Q: What does DFT (r2SCAN) give for calcium osmium arsenide (CaOs2As2) (I4/mmm)?
A: The computed electronic band gap is 0.00 eV.

Task: estimate the GW (G0W0 from r2SCAN) result for lithium technetium oxide (Li5TcO6) (C2/m).
Answer: computed electronic band gap 2.94 eV

Task: estimate the hybrid DFT (HSE06) result for As2F13HPb (P2_1/c).
Answer: computed electronic band gap 7.29 eV

Task: estimate the hybrid DFT (HSE06) result for CsHo3Te5 (Pnma) (remark: 4f levels left out).
Answer: computed electronic band gap 1.36 eV

Task: estimate the AM05 result for rutile tin(IV) oxide (+1.5% (001) biaxial strain).
Answer: computed electronic band gap 0.88 eV
As measured, unstrained SnO2 (P42/mnm) has a band gap of 3.6 eV (300 K, optical).

Q: What does hybrid DFT (HSE06) give for AgIn2Te3I (P1)?
A: The computed electronic band gap is 1.64 eV.

Q: What does DFT (r2SCAN) give for SrBi3 (I4/mmm)?
A: The computed electronic band gap is 0.00 eV.
As measured, SrBi3 (Pm-3m) has a band gap of 0 eV (a metal, no gap).

Q: What does DFT (r2SCAN) give for CoGeNaO4 (P2_1/m)?
A: The computed electronic band gap is 2.16 eV.

Q: What does hybrid DFT (HSE06) give for sodium barium cerium arsenide (Na2BaCe2As4) (R-3m)?
A: The computed electronic band gap is 1.09 eV.

Q: What does r2SCAN+rVV10 give for ClCrI (Pmmn)?
A: The computed electronic band gap is 1.22 eV.

Task: estimate the hybrid DFT (HSE06) result for BN (P63mc).
Answer: computed electronic band gap 5.35 eV
Experiment gives BN (phase not stated) a band gap of 6.4 eV (300 K, indirect).

Task: estimate the DFT (r2SCAN) result for Wadsley–Roth Nb9O25P (I-4).
Answer: computed electronic band gap 2.70 eV